Computed values

LC-ωPBE run on Ga2Al3N5 in I-4m2, neutral N vacancy (next to 4 Ga), 50-atom cell (remark: doubtful) finished: calculated largest gap near EF = 5.880 eV; vs expt.: Al0.6Ga0.4N (alloy, wurtzite, P63mc): band gap 4.72 eV (film, 295 K, optical transmission)
LDA run on bridgmanite (MgSiO3) in Pnma finished: calculated largest gap near EF = 5.811 eV, calculated highest occupied to lowest unoccupied eigenvalue gap = 5.811 eV; vs expt.: MgSiO3 (enstatite, Pbca): band gap 8.8 eV (300 K, normal-incidence specular reflectance)
GW (G₀W₀@r²SCAN) run on MgGa2SnN4 in Pm, neutral Ga monovacancy (site 2 of 2), 32-atom cell finished: calculated largest gap near EF = 1.444 eV, calculated highest occupied to lowest unoccupied eigenvalue gap = 1.444 eV
r²SCAN50 run on InGa6P2As5 in Imm2, neutral P-on-As antisite (site 1 of 5), 28-atom cell finished: calculated largest gap near EF = 3.676 eV, calculated highest occupied to lowest unoccupied eigenvalue gap = 3.676 eV
HISS run on FrLiMgTe2 in I-4m2, Cs atom occupying a Fr lattice site, 1 in 5 finished: calculated largest gap near EF = 3.507 eV, calculated highest occupied to lowest unoccupied eigenvalue gap = 3.507 eV
DD-r²SCANH run on kyanite (Al2SiO5) in P-1, Mn substituting for Al (site 4 of 4), 1 in 8 finished: calculated largest gap near EF = 5.513 eV, calculated highest occupied to lowest unoccupied eigenvalue gap = 5.513 eV, total magnetic moment per cell = 4 μ_B, maximum atom-resolved spin moment = 3.545 μ_B; vs expt.: undoped Al2SiO5 (kyanite, P-1): band gap 9.4 eV (300 K, normal-incidence specular reflectance)
HSE12s run on zinc-blende aluminum antimonide finished: calculated largest gap near EF = 1.762 eV, calculated highest occupied to lowest unoccupied eigenvalue gap = 1.762 eV; vs expt.: band gap 1.58 eV (zincblende, 300 K)
MGGAC run on Ba2LaTaO6 in R-3, Pd atom occupying a Ta lattice site, 1 in 4 finished: calculated largest gap near EF = 2.703 eV, calculated highest occupied to lowest unoccupied eigenvalue gap = 0.000 eV
HSE06 run on Be4FeSi in F-43m, Re atom occupying a Fe lattice site, 1 in 8 finished: calculated largest gap near EF = 1.094 eV, calculated highest occupied to lowest unoccupied eigenvalue gap = 0.000 eV
HSE06 run on Pb3SnSe4 in Cmmm, Na atom occupying a Pb lattice site (site 1 of 2), 1 in 12 finished: calculated largest gap near EF = 0.416 eV, calculated highest occupied to lowest unoccupied eigenvalue gap = 0.000 eV
CAM-B3LYP run on Sr2LaInTe4 in P2/m, neutral Sr monovacancy (site 2 of 2), 32-atom cell (remark: doubtful: the k-mesh, or the interpolation on it, may be too coarse) finished: calculated largest gap near EF = 1.711 eV, calculated highest occupied to lowest unoccupied eigenvalue gap = 0.000 eV
HSE06 run on HgZn2STe2 in P3m1, neutral S antisite on the Te site (next to 3 Hg and 1 Zn), 24-atom cell finished: calculated largest gap near EF = 0.655 eV, calculated highest occupied to lowest unoccupied eigenvalue gap = 0.655 eV
revTPSS run on WMo2Se4Te2, freestanding sheet finished: calculated largest gap near EF = 1.313 eV, calculated highest occupied to lowest unoccupied eigenvalue gap = 1.313 eV
r²SCAN+rVV10 run on rock-salt magnesium selenide in Fm-3m finished: calculated largest gap near EF = 2.468 eV, calculated highest occupied to lowest unoccupied eigenvalue gap = 2.468 eV; vs expt.: MgSe (zinc blende, F-43m): band gap 4.05 eV (300 K)
HSE06 run on Rb2CuVS4 in Fddd, Ti substituting for V, 1 in 4 finished: calculated largest gap near EF = 2.054 eV, calculated highest occupied to lowest unoccupied eigenvalue gap = 0.000 eV, total magnetic moment per cell = 1 μ_B, maximum atom-resolved spin moment = 0.140 μ_B
r²SCAN+rVV10 run on ordered PbS0.6Se0.2Te0.2 in Imm2, neutral native Se interstitial, 30-atom cell finished: calculated largest gap near EF = 0.689 eV, calculated highest occupied to lowest unoccupied eigenvalue gap = 0.689 eV